Calculated properties

tetragonal B2C (space group P4/mmm, No. 123) / r2SCAN meta-GGA / V/N 10.2 Å^3/atom
monoclinic Na2PdF4 (space group P2_1/c, No. 14) / vdW-DF-C09 / V/N 13.8 Å^3/atom
tetragonal Cu4B12S7 (space group I4_1, No. 80) / r2SCANh / V/N 12.9 Å^3/atom
rhombohedral ordered AgTa0.5Nb0.5S2 (space group R3m, No. 160) / r2SCAN meta-GGA / V/N 18.6 Å^3/atom
Pb3La2Nd4O6 (space group I4/mmm) / r2SCAN meta-GGA / V/N 23.4 Å^3/atom
cubic MgSO4 (space group F-43m, No. 216) / DFT (PBE) / V/N 20.4 Å^3/atom; vs experiment: MgSO4 (Pnma): volume = 11.35 Å³/atom (diffraction)
tetragonal Ca(BH4)2 (space group P-42m, No. 111) / r2SCAN meta-GGA / V/N 9.5 Å^3/atom
orthorhombic TiSi (space group Cmmm, No. 65), Amm2 symmetry before relaxation / MACE-MPA-0 (machine-learned potential) / V/N 14.4 Å^3/atom
TlCdF3 (space group I4/mcm) / DFT (PBE) / V/N 17.8 Å^3/atom
rocksalt KF / rSCAN / V/N 18.5 Å^3/atom; vs experiment: volume = 19.11 Å³/atom (diffraction)
orthorhombic Ba2OS (space group Pnma, No. 62) / r2SCAN meta-GGA / V/N 27.6 Å^3/atom
α-Ta2C (space group P-3m1, No. 164) / DFT (PBE) / V/N 14.0 Å^3/atom; vs experiment: volume = 13.77 Å³/atom (293 K, diffraction)
2H-SnS2, (0001) biaxial strain, ε = +1% / optB86b-vdW / V/N 23.2 Å^3/atom
hexagonal BaLi5 (space group P6/mmm, No. 191) / DFT (PBE) / V/N 28.2 Å^3/atom
orthorhombic AuAg4 (space group Ccce, No. 68) / MACE-MPA-0 (machine-learned potential) / V/N 20.4 Å^3/atom
antiperovskite Ca3SnO / PBEsol+D3 / V/N 21.4 Å^3/atom; vs experiment: volume = 22.59 Å³/atom (diffraction)
tetragonal Hf2Ni (space group I4/mcm, No. 140) / DFT (PBEsol) / V/N 17.3 Å^3/atom; vs experiment: volume = 17.95 Å³/atom (diffraction)
GaSb, uniaxially strained by +3% along [001] / PW91 / V/N 30.2 Å^3/atom
rhombohedral Pr2Rh3Ge (space group R-3m, No. 166) / r2SCAN+rVV10 / V/N 18.5 Å^3/atom
B1 YAs, (001) biaxial strain, ε = -1.5% / optB86b-vdW / V/N 23.6 Å^3/atom; vs experiment: unstrained YAs (Fm-3m): volume = 24.21 Å³/atom (diffraction)
Nb2CS2 (space group R-3m) / r2SCAN+rVV10 / V/N 15.9 Å^3/atom; vs experiment: volume = 15.76 Å³/atom (diffraction)
orthorhombic SrThBr6 (space group Pmma, No. 51) / r2SCAN+rVV10 / V/N 29.8 Å^3/atom
rhombohedral Sr2RhIr3 (space group R-3m, No. 166) / DFT (PBEsol) / V/N 18.5 Å^3/atom
triclinic ordered GaPSe0.75S3.25 (space group P1, No. 1) / r2SCAN+rVV10 / V/N 23.9 Å^3/atom
tetragonal ZrZnGa (space group P4/nmm, No. 129) / r2SCAN meta-GGA / V/N 17.3 Å^3/atom
trigonal HfTa2C3 (space group P-3m1, No. 164) / DFT (PBEsol) / V/N 11.3 Å^3/atom
KNi3Br7 (space group R3) / r2SCAN+rVV10 / V/N 24.8 Å^3/atom
tetragonal PdAl2S4 (space group P4_2/mnm, No. 136) / r2SCAN+rVV10 / V/N 21.5 Å^3/atom
monoclinic HgPtSeS (space group P2_1, No. 4) / r2SCAN+rVV10 / V/N 21.7 Å^3/atom
Cu3Au-type Pt3In / r2SCAN meta-GGA / V/N 16.2 Å^3/atom; vs experiment: volume = 15.86 Å³/atom (diffraction)
AlN, (0001) biaxial strain, ε = +2% / MEAM (force field) / V/N 10.6 Å^3/atom; vs experiment: unstrained AlN (P63mc): volume = 10.43 Å³/atom (diffraction)
TiP-type ZrAs (space group P63/mmc), +1% biaxial strain in the (0001) plane / r2SCAN meta-GGA / V/N 20.7 Å^3/atom; vs experiment: unstrained ZrAs (P63/mmc): volume = 20.16 Å³/atom (diffraction)